{"compound": "LiGeB6", "space_group": "Cmce, No. 64", "method": "r²SCAN+rVV10", "volume [Å³ per atom]": 9}
{"compound": "TbTmGeI2", "space_group": "P3m1", "method": "r²SCAN+rVV10", "volume [Å³ per atom]": 32}
{"compound": "Hg3Cd2Te5", "space_group": "R3m, No. 160", "system": "-3% biaxial strain in the (0001) plane", "method": "HISS", "volume [Å³ per atom]": 33}
{"compound": "BiSb3S6", "space_group": "Pmn21, No. 31", "method": "r²SCAN+rVV10", "volume [Å³ per atom]": 25}
{"compound": "Ga8Mg3", "space_group": "Immm, No. 71", "method": "r2SCAN meta-GGA", "volume [Å³ per atom]": 19}
{"compound": "PbCdF4", "space_group": "P4/mmm", "system": "at 5 GPa", "method": "GGA-PBEsol", "volume [Å³ per atom]": 14}
{"compound": "Ti3GeO8", "space_group": "C222, No. 21", "method": "r²SCAN+U+rVV10", "volume [Å³ per atom]": 11}
{"compound": "Sr4Te3", "space_group": "R-3m", "method": "B3LYP", "volume [Å³ per atom]": 43}
{"compound": "indium monoiodide (InI)", "space_group": "Cmcm, No. 63", "method": "r²SCANh", "volume [Å³ per atom]": 38, "lab value": "volume 37.35 Å³/atom (diffraction)"}
{"compound": "magnesium aluminium oxide (MgAl2O4)", "space_group": "R3m, No. 160", "method": "GGA-PBEsol", "volume [Å³ per atom]": 10, "lab value": "MgAl2O4 (Fd-3m): volume 9.45 Å³/atom (diffraction)"}
{"compound": "Nb3WIr2Pt6", "space_group": "Pmm2", "method": "GGA-PBEsol", "volume [Å³ per atom]": 15}
{"compound": "MgAgCa2", "space_group": "P21/m, No. 11", "method": "GGA-PBEsol", "volume [Å³ per atom]": 28}
{"compound": "BiGa2PO8", "space_group": "Cmmm, No. 65", "method": "GGA-PBEsol", "volume [Å³ per atom]": 10}
{"compound": "Mo", "space_group": "Im-3m", "system": "+2.4% uniaxial strain along [001]", "method": "r²SCAN+rVV10", "volume [Å³ per atom]": 16, "lab value": "unstrained Mo (Im-3m): volume 15.58 Å³/atom (diffraction)"}
{"compound": "Rh2FeCuO5", "space_group": "P-6m2, No. 187", "method": "r²SCAN+U", "volume [Å³ per atom]": 11}
{"compound": "MnFeGaO4", "space_group": "Imma", "method": "r²SCAN+U", "volume [Å³ per atom]": 11}
{"compound": "Hf3AuIn2", "space_group": "P4/mmm", "method": "r2SCAN meta-GGA", "volume [Å³ per atom]": 21}
{"compound": "TcHg2TlF6", "space_group": "P21/m, No. 11", "method": "r²SCAN+rVV10", "volume [Å³ per atom]": 20}
{"compound": "tetrabromomethane (CBr4)", "space_group": "I-42m, No. 121", "system": "at 2 GPa", "method": "rVV10", "volume [Å³ per atom]": 25, "lab value": "CBr4 (C2/c) at ambient pressure: volume 31.88 Å³/atom (diffraction)"}
{"compound": "Ga5InAsSb5", "space_group": "P3m1, No. 156", "method": "r2SCAN meta-GGA", "volume [Å³ per atom]": 29}
{"compound": "Nb2Cr3Mo", "space_group": "R-3m", "system": "+1% biaxial strain in the (0001) plane", "method": "r²SCAN+SOC", "volume [Å³ per atom]": 15}
{"compound": "Pd2Sb", "space_group": "Cmc21, No. 36", "method": "r²SCAN+SOC", "volume [Å³ per atom]": 18}
{"compound": "Ca4Au3Zn", "space_group": "Pmm2", "method": "GGA-PBEsol", "volume [Å³ per atom]": 25}
{"compound": "AuRbF6", "space_group": "R-3, No. 148", "system": "+1% biaxial strain in the (0001) plane", "method": "r2SCAN meta-GGA", "volume [Å³ per atom]": 16}